Mn2ZnAs2 (P4_2/nmc) by DFT-r2SCAN => bulk modulus B0 61 GPa
Ho2O3 (P-3m1) by DFT-r2SCAN => bulk modulus B0 161 GPa; vs measured: Ho2O3 (Ia-3): bulk modulus 134 GPa (293 K)
MnRu2 (Cmcm) by DFT-PBEsol => bulk modulus B0 334 GPa
Cu7Al3 (C2/m) by DFT-r2SCAN => bulk modulus B0 148 GPa
AgCu2Al (Pm) by PET-OMAD-S (machine-learned potential) => bulk modulus B0 125 GPa
Ba2PdAg3Ga4 (P-4m2) by DFT-PBEsol => bulk modulus B0 62 GPa
PdPtZnAl (F-43m) by DFT-r2SCAN => bulk modulus B0 184 GPa
MgZn4S5 (I-4) by PET-OMAD-S (machine-learned potential) => bulk modulus B0 71 GPa
WRu2Cu (Pmmm) by DFT-PBEsol => bulk modulus B0 290 GPa
HfNbIr2 (P4/mmm) by DFT-r2SCAN => bulk modulus B0 247 GPa
tellurantimony (Sb2Te3) by r²SCAN+rVV10 => bulk modulus B0 31 GPa; vs measured: bulk modulus 30.2 GPa (powder, high-pressure X-ray diffraction)
Ti3V2Re4Pd (P4/mmm) by DFT-r2SCAN => bulk modulus B0 247 GPa
Zr5Sb3As (P6_3/mcm) by r²SCAN+rVV10 => bulk modulus B0 122 GPa
CrP4 (C2/c) by DFT-r2SCAN => bulk modulus B0 96 GPa; vs measured: bulk modulus 132.3 GPa (powder, X-ray diffraction in a diamond anvil cell)
ScPd4Au4 (I4/mmm) by DFT-r2SCAN => bulk modulus B0 161 GPa
Sc4Co2In5 (P2/m) by DFT-r2SCAN => bulk modulus B0 76 GPa
Cs5AuO2Te (P4/mmm) by PET-OMat-S (machine-learned potential) => bulk modulus B0 17 GPa
Zr6PtSn2 (P-62m) by DFT-r2SCAN => bulk modulus B0 120 GPa
AgSnSb (F-43m) by DFT-PBEsol => bulk modulus B0 68 GPa
LaCu4P3 (P4/nmm) by DFT-r2SCAN => bulk modulus B0 115 GPa
NbSe3 (P2_1/m) by PBEsol, Reuss's bound, as under hydrostatic pressure => bulk modulus B0 31 GPa
Y2NiSi (P21/m) by DFT-r2SCAN => bulk modulus B0 81 GPa
AuZn5 (P-62m) by DFT-r2SCAN => bulk modulus B0 112 GPa
UMoO6 (P2_1/c) by DFT-r2SCAN => bulk modulus B0 18 GPa